First-principles data

r2SCAN meta-GGA run on GaV5Si2 (space group I4/mcm, No. 140) finished: Drude plasma frequency = 2.39 eV, √⟨v_F²⟩ = 2.69 ×10⁵ m/s, figure of merit ρ_0λ = 24.2 ×10⁻¹⁶ Ω m², ω_p,min = 2.30 eV, Drude plasma energy (maximum over directions) = 2.57 eV, resistivity–mean free path product along the best axis = 21.4 ×10⁻¹⁶ Ω m²
r2SCAN+rVV10 run on 1T-NbSe2 finished: Drude plasma frequency = 4.14 eV, √⟨v_F²⟩ = 4.95 ×10⁵ m/s, figure of merit ρ_0λ = 14.9 ×10⁻¹⁶ Ω m², ω_p,min = 2.43 eV, Drude plasma energy (maximum over directions) = 4.77 eV, resistivity–mean free path product along the best axis = 11.6 ×10⁻¹⁶ Ω m²; vs experiment: NbSe2 (P63/mmc): plasma energy = 1.21 eV (along c, conductivity sum rule to 8)
r2SCAN meta-GGA run on MnAsSe (space group Pmn21) finished: Drude plasma frequency = 2.50 eV, √⟨v_F²⟩ = 3.91 ×10⁵ m/s, figure of merit ρ_0λ = 34.2 ×10⁻¹⁶ Ω m², ω_p,min = 2.10 eV, Drude plasma energy (maximum over directions) = 2.75 eV, resistivity–mean free path product along the best axis = 27.7 ×10⁻¹⁶ Ω m²
r2SCAN+rVV10 run on BiPr2N (space group P4/nmm, No. 129) finished: Drude plasma frequency = 1.36 eV, √⟨v_F²⟩ = 3.79 ×10⁵ m/s, figure of merit ρ_0λ = 105 ×10⁻¹⁶ Ω m², ω_p,min = 1.32 eV, Drude plasma energy (maximum over directions) = 1.45 eV, resistivity–mean free path product along the best axis = 93.6 ×10⁻¹⁶ Ω m²